Calculations on TiZr2Si2 (P4/mbm, no. 127) with HSE06 yield a DOS within ~0.2 eV of E_F of 0.633 states/eV per atom. With r²SCAN, we obtain for MnFeNiGa (F-43m, no. 216) a DOS within ~0.2 eV of E_F of 0.568 states/eV per atom, a ⟨v_F⟩ of 2.103 10⁵ m/s, a DOS spin polarization near E_F of 64.75 % and a maximum spin magnetic moment on a single atom of 3.185 μB. Calculations on Mg2Sc2Ag3(10-11) surface (R-3m, no. 166) (8.1 Å film) with PBEsol yield a DOS within ~0.2 eV of E_F of 0.795 states/eV per atom. With WC, we obtain for HfTaGe (I4/mmm) a DOS within ~0.2 eV of E_F of 0.439 states/eV per atom. Calculations on SrNi2Sb2 (I4/mmm) with LDA yield a DOS within ~0.2 eV of E_F of 0.466 states/eV per atom. With r2SCAN+rVV10, we obtain for CrCuTe4 (P2/m, no. 10) (-3% biaxial strain in the (100) plane) a DOS within ~0.2 eV of E_F of 0.355 states/eV per atom, a DOS spin polarization near E_F of -25.21 %, a maximum spin magnetic moment on a single atom of 3.030 μB, a strain energy of 14.22 meV/atom and a mean in-plane stress σ_∥ (positive = tensile) of -2.851 GPa. Calculations on Zr4CdSiC2 (P-6m2, no. 187) (on the lattice of Zr4InSiC2) with SCAN+rVV10 yield a DOS within ~0.2 eV of E_F of 0.455 states/eV per atom. Calculations on SrCuSi (P63/mmc) with HSE03 yield a DOS within ~0.2 eV of E_F of 0.482 states/eV per atom. Calculations on Hf4NiCu (P4/mmm, no. 123) with r²SCAN yield a DOS within ~0.2 eV of E_F of 0.646 states/eV per atom. Calculations on the (001) surface of ScZnIn2 (Cmcm) (12.4 Å film) with r²SCAN yield a DOS within ~0.2 eV of E_F of 0.680 states/eV per atom. Calculations on Mg2Cu3P (R-3m) (on the lattice of Mg2Cu3As) with HSE06 yield a DOS within ~0.2 eV of E_F of 0.257 states/eV per atom. Calculations on FeCo3Ge(001) surface (Cmcm, no. 63) (7.9 Å film) with MS-B86bl yield a DOS within ~0.2 eV of E_F of 0.582 states/eV per atom, a DOS spin polarization near E_F of -24.34 % and a maximum spin magnetic moment on a single atom of 3.065 μB. Calculations on CdSn2Se2Te (P3m1) (-1.5% biaxial strain in the (0001) plane) with rev-vdW-DF2 yield a DOS within ~0.2 eV of E_F of 0.059 states/eV per atom. With SCAN, we obtain for ordered Sr0.5Ca0.5Au (Amm2, no. 38) a DOS within ~0.2 eV of E_F of 0.570 states/eV per atom and a ⟨v_F⟩ of 5.203 10⁵ m/s. Calculations on WRuIr2 (I4/mmm) with SOGGA yield a DOS within ~0.2 eV of E_F of 0.662 states/eV per atom and a ⟨v_F⟩ of 4.691 10⁵ m/s. With AM05, we obtain for SrPdIn (C2/m) a DOS within ~0.2 eV of E_F of 0.597 states/eV per atom. When MnO2 (P42/mnm) is measured, the ordered moment is 2.34 μB (rutile, for Mn, neutron scattering). With BEEF-vdW, we obtain for β-manganese dioxide (P42/mnm, no. 136) a DOS within ~0.2 eV of E_F of 0.146 states/eV per atom and a maximum spin magnetic moment on a single atom of 2.541 μB. Calculations on a (110) film of ScPtAgIn (about 12 Å thick, with Hg for the outermost Ag) with r²SCAN (remark: doubtful) yield a DOS within ~0.2 eV of E_F of 0.472 states/eV per atom. With PBEsol, we obtain for VRh (Cmmm, no. 65) a DOS within ~0.2 eV of E_F of 0.823 states/eV per atom and a ⟨v_F⟩ of 2.705 10⁵ m/s. With OFR2, we obtain for Al5Ga (Cmmm) (on the lattice of Al5Si) a DOS within ~0.2 eV of E_F of 0.376 states/eV per atom. With r2SCAN+rVV10, we obtain for the (10-10) surface of Fe2Co3Ga (P-3m1) (3.4 Å film) a DOS within ~0.2 eV of E_F of 0.479 states/eV per atom, a DOS spin polarization near E_F of -41.15 % and a maximum spin magnetic moment on a single atom of 3.166 μB. With rev-vdW-DF2, we obtain for Hf2VS6 (R-3) (at 2 GPa) (remark: doubtful) a DOS within ~0.2 eV of E_F of 0.482 states/eV per atom. With TPSS, we obtain for ordered Zr0.5Hf0.5NbN2 (P3m1, no. 156) a DOS within ~0.2 eV of E_F of 0.292 states/eV per atom. With LAK, we obtain for Hf4MgN2S (P-6m2, no. 187) a DOS within ~0.2 eV of E_F of 0.355 states/eV per atom.